Q: What does r²SCAN give for orthorhombic RhPt3Ge2 (space group Pmc2_1)?
A: The density of electronic states at εF is 0.25 per eV per atom.

Q: What does r2SCAN+rVV10 give for monoclinic Na3PrNd2Te6 (space group C2/m) (remark: 4f levels left out)?
A: The energy above hull (E_hull) is 0.0 meV per atom, the mass density is 5.30 g/cm^3 and the SOC-corrected formation energy is -1.565 eV atom⁻¹.

Task: estimate the r²SCAN result for Nb3AuN (space group Cmcm).
Answer: ε2 at 0.5 eV excluding the intraband (Drude) term 69, ε2 at 0.75 eV excluding the intraband (Drude) term 52, ε2 at 1 eV excluding the intraband (Drude) term 38, ε2 at 1.25 eV excluding the intraband (Drude) term 37, ε2 at 1.5 eV excluding the intraband (Drude) term 31 and ε2 at 2 eV excluding the intraband (Drude) term 26

Task: estimate the r²SCAN result for tetragonal Ba2AgSn7 (space group P-4m2).
Answer: bandwidth of hyperbolic dispersion 0.35 eV and mean imaginary part of the interband dielectric function from 800 to 2500 nm 28

Task: estimate the r2SCAN+rVV10 result for Ag2SnBi (space group Pbcm).
Answer: silver 4d occupation number per atom 9.8, DOS-weighted average of E − EF over occupied Ag 4d states -5.26 eV, tin 5s occupation number per atom 1.7, DOS-weighted average of E − EF over occupied Sn 5s states -7.12 eV, tin 5p occupation number per atom 2.7 and DOS-weighted average of E − EF over occupied Sn 5p states -2.87 eV

Task: estimate the r²SCAN result for trigonal RhPt2 (space group P-3m1).
Answer: mean imaginary part of the interband dielectric function from 800 to 2500 nm 86

Q: What does r2SCAN+D3 give for rhombohedral B4C?
A: The computed VBM–CBM gap is 1.78 eV.
When it is measured, the band gap is 2.09 eV (optical measurements).

Q: What does r²SCAN give for monoclinic CuNiS4 (space group P2_1/c)?
A: The volume is 15.6 Å³/atom.

Q: What does r2SCAN+rVV10 give for Rb2DyHoTe4 (space group P2/m)?
A: The effective mass of electrons is 0.48 mₑ.

Q: What does r²SCAN give for tetragonal Pt5AgSi (space group P4/mmm)?
A: The worst-axis resistivity scaling figure of merit ρ0 × λ is 8.68 ×10⁻¹⁶ Ω m².

Q: What does r2SCAN+rVV10 give for TiSi(001) [Pnma] on Si3N4(0001) [P6_3/m]?
A: The shortest interatomic distance across the interface is 1.81 Å and the interfacial dipole shift is -0.39 eV.

Q: What does r²SCAN give for tetragonal LaGe2NbO8 (space group I-4)?
A: The minimum optical phonon frequency ω_min at the Γ point (imaginary modes negative) is 67.34 cm-1, the mean κ_lat (T = 300 K) is 2.529 W/(m K), the κL (⊥ c, 300 K) is 2.913 W/(m K), the κph ∥ c at 300 K is 1.761 W/(m K) and the isotopically pure lattice thermal conductivity κ_pure at 300 K, averaged over x, y and z is 2.533 W/(m K).

Task: estimate the GGA-PBEsol result for Pb8S5Se3 (space group Cm) (Cm order with 42% unlike pairs).
Answer: volume 26.7 Å³/atom

Q: What does r²SCAN give for Y3Mg3PdCuAl (space group P-6)?
A: The volume is 22.3 Å³/atom.

Task: estimate the DD-r2SCANH result for monoclinic SrAl2O4 (space group C2) (+1.5% equibiaxial strain in (010)).
Answer: computed VBM–CBM gap 7.85 eV
Measurements on unstrained SrAl2O4 (P21) find a band gap of 6.5 eV.

Task: estimate the r2SCAN with HSE06 band edges result for aluminum incorporated on the silicon sublattice in monoclinic Na2BeSiO4 (space group P2_1/c) (under the most favorable growth conditions for the defect) (remark: further charges may be stable).
Answer: E_form at the VBM (q = 0) 1.89 eV and E_form at the VBM (q = -1) 3.47 eV